Simulation summary

When InVNAs (P3m1) is calculated with DFT-LDA (remark: doubtful), the ΔH$_f$ is -0.3 eV per atom.
We ran PBE0 on rubidium aluminum tungstate (P$\bar{1}$) and found that its ΔH$_f$ is -2.4 eV per atom.
In the lab, HfC (Fm-3m) shows a formation enthalpy of -230.1 kJ/mol (298 K). We ran DFT (PBEsol) on rocksalt hafnium carbide and found that its ΔH$_f$ is -1.0 eV per atom.
We ran r2SCAN meta-GGA on Na2AlBZrO6 (R3m) (remark: doubtful: it includes the strain energy of another functional's geometry) and found that its ΔH$_f$ is -2.7 eV per atom.
When TiHg (P4/nmm) (no spin) is calculated with r2SCAN meta-GGA, the ΔH$_f$ is 0.0 eV per atom.
In experiments on CrCl3 (C2/m), the formation enthalpy is -136.2 kcal/mol (violet form). When chromium(III) chloride (C2/m) is calculated with r2SCAN+U, the ΔH$_f$ is -1.4 eV per atom.
When RhTe$_3$ (Pnma) is calculated with r2SCAN+D4, the ΔH$_f$ is -0.3 eV per atom.
When Cs$_2$Sn$_2$Se$_2$S$_3$ (P$\bar{4}$3m) is calculated with r2SCAN meta-GGA, the ΔH$_f$ is -0.9 eV per atom.
When CaTeO4 (Pbcn) is calculated with r2SCAN meta-GGA, the ΔH$_f$ is -2.0 eV per atom.
When CaZnSbF (P4/nmm) is calculated with DFT (PBEsol), the ΔH$_f$ is -1.7 eV per atom.
We ran HSE06+D3 on K$_3$NaH$_4$ (Pm$\bar{3}$m) and found that its ΔH$_f$ is -0.3 eV per atom.
When CsCdBr3 (P63/mmc) is measured, the formation enthalpy is -1.54 eV/atom (powder, 298.1 K, solution calorimetry). We ran HSEsol on cesium cadmium bromide (Cmcm) and found that its ΔH$_f$ is -1.3 eV per atom.
When Ba2N (R-3m) is calculated with DFT (PBEsol), the ΔH$_f$ is -0.5 eV per atom.
When Rb$_3$Au$_3$Sb$_2$ (R$\bar{3}$m) is calculated with r2SCAN+D3(BJ), the ΔH$_f$ is -0.5 eV per atom.
We ran r2SCAN meta-GGA on CuSeO4·H2O (P-1) and found that its ΔH$_f$ is -0.8 eV per atom.
When Cs2CuInBr6 (R-3m) is calculated with r2SCAN+rVV10, the ΔH$_f$ is -1.3 eV per atom.
We ran r2SCAN meta-GGA on PtGaAl (P4/nmm) and found that its ΔH$_f$ is -0.8 eV per atom.
When Sr$_2$PtIrO$_5$ (P4/m) (non-spin-polarized) is calculated with r2SCAN meta-GGA, the ΔH$_f$ is -1.8 eV per atom.
We ran r2SCAN+rVV10 on CsRh$_2$Ge$_2$ (I4/mmm) and found that its ΔH$_f$ is -0.5 eV per atom.
We ran r2SCAN meta-GGA on PdBe2 (I4/mmm) and found that its ΔH$_f$ is -0.3 eV per atom.
When TmPt$_2$Sn (Fm$\bar{3}$m) is calculated with DFT (PBE), the ΔH$_f$ is -0.9 eV per atom.
Experiment gives Mn5N2 (phase not stated) a formation enthalpy of -201.8 kJ/mol (298 K). We ran r2SCAN meta-GGA on Mn5N2 (I4/mmm) and found that its ΔH$_f$ is -0.4 eV per atom.
We ran r2SCAN meta-GGA on Cs$_3$ReN$_3$ (C2/m) and found that its ΔH$_f$ is -0.4 eV per atom.
When antiperovskite La$_3$AlN is calculated with DFT (PBEsol), the ΔH$_f$ is -0.8 eV per atom.